Q: What does DFT (PBEsol) give for CoFeTiSi in F4̄3m (+0.75% biaxial strain in the (001) plane)?
A: The density of electronic states g(E) within roughly 0.2 eV on either side of the Fermi level is 0.500 states/eV per atom, the average Fermi velocity is 2.172 10⁵ m/s, the spin polarisation of the electronic states near the Fermi level is 94.55 %, the maximum atom-resolved spin moment is 0.585 Bohr magnetons, the E_strain is 1.194 meV/atom and the average in-plane normal stress (+ tensile, − compressive) is 2.160 GPa.

Q: What does DFT (PBEsol) give for Ru5Ni in Cmmm?
A: The density of electronic states g(E) within roughly 0.2 eV on either side of the Fermi level is 0.999 states/eV per atom, the isotropic shear modulus μ (Hill approximation) is 180.8 GPa, the aggregate Young's modulus Y (VRH) is 456.3 GPa, the Voigt-Reuss-Hill Poisson ratio ν_VRH is 0.262, the polycrystalline P-wave velocity is 6.814 km s⁻¹ and the speed of sound (shear waves, polycrystal) is 3.869 km s⁻¹.

Q: What does HISS give for InPd₂Mn in Fm3̄m?
A: The density of electronic states g(E) within roughly 0.2 eV on either side of the Fermi level is 0.309 states/eV per atom, the spin polarisation of the electronic states near the Fermi level is -12.71 % and the maximum atom-resolved spin moment is 4.619 Bohr magnetons.
Experiment gives InPd2Mn (Fm-3m) an ordered moment of 4.3 μB (for Mn, by neutron diffraction).

Task: estimate the r²SCAN+rVV10 result for ZnAuCd₂Ba in I4mm (on the lattice of BaMg2AuZn).
Answer: density of electronic states g(E) within roughly 0.2 eV on either side of the Fermi level 0.579 states/eV per atom

Q: What does r2SCAN meta-GGA give for Al₃Fe₅ in Im3̄m (-1% biaxial strain in the (001) plane)?
A: The density of electronic states g(E) within roughly 0.2 eV on either side of the Fermi level is 0.699 states/eV per atom, the spin polarisation of the electronic states near the Fermi level is -48.78 % and the maximum atom-resolved spin moment is 2.806 Bohr magnetons.

Q: What does SCAN give for Rh₂V₅Ta in P4̄m2 (+2% biaxial strain in the (001) plane) (remark: doubtful: the average over energy may be far from the value at the Fermi level itself, and can even change the other way)?
A: The density of electronic states g(E) within roughly 0.2 eV on either side of the Fermi level is 0.667 states/eV per atom.

Task: estimate the r²SCAN+D3(BJ)+SOC result for Bi₃In₂Ca₂(001) surface in C2/m (10.5 Å film).
Answer: density of electronic states g(E) within roughly 0.2 eV on either side of the Fermi level 0.466 states/eV per atom

Q: What does AM05 give for PdTe₂ in P3̄m1?
A: The density of electronic states g(E) within roughly 0.2 eV on either side of the Fermi level is 0.495 states/eV per atom and the average Fermi velocity is 6.742 10⁵ m/s.

Q: What does OFR2 give for Hf3Fe2Ni in P4/mmm (+2% uniaxial strain along [100])?
A: The density of electronic states g(E) within roughly 0.2 eV on either side of the Fermi level is 0.818 states/eV per atom, the E_strain is 4.461 meV/atom and the σ_uniaxial (tensile > 0) is 4.690 GPa.

Q: What does DFT-LDA give for Cu₈Ti in I4/mmm?
A: The density of electronic states g(E) within roughly 0.2 eV on either side of the Fermi level is 0.728 states/eV per atom.

Q: What does DFT (PBEsol) give for InCuNO in Pmc2₁?
A: The density of electronic states g(E) within roughly 0.2 eV on either side of the Fermi level is 0.561 states/eV per atom.

Q: What does r2SCAN meta-GGA give for WIr5 in Amm2 (+2.4% biaxial strain in the (100) plane)?
A: The density of electronic states g(E) within roughly 0.2 eV on either side of the Fermi level is 0.782 states/eV per atom, the E_strain is 32.95 meV/atom and the average in-plane normal stress (+ tensile, − compressive) is 14.46 GPa.

Q: What does r2SCAN meta-GGA give for InAg₂Au₆(010) surface in C2/m (6.3 Å film)?
A: The density of electronic states g(E) within roughly 0.2 eV on either side of the Fermi level is 0.329 states/eV per atom.

Task: estimate the DFT (PBEsol) result for RhMn in Pmma (remark: not the ground state; doubtful).
Answer: density of electronic states g(E) within roughly 0.2 eV on either side of the Fermi level 0.982 states/eV per atom and average Fermi velocity 3.450 10⁵ m/s

Task: estimate the r2SCAN meta-GGA result for BiZr in P2₁3.
Answer: density of electronic states g(E) within roughly 0.2 eV on either side of the Fermi level 0.466 states/eV per atom, isotropic shear modulus μ (Hill approximation) 47.93 GPa, aggregate Young's modulus Y (VRH) 123.5 GPa, elastic stiffness coefficient c11 181.6 GPa, elastic stiffness coefficient c12 55.11 GPa and elastic stiffness coefficient c44 39.75 GPa

Task: estimate the OFR2 result for TiYB₄ in P6/mmm.
Answer: density of electronic states g(E) within roughly 0.2 eV on either side of the Fermi level 0.258 states/eV per atom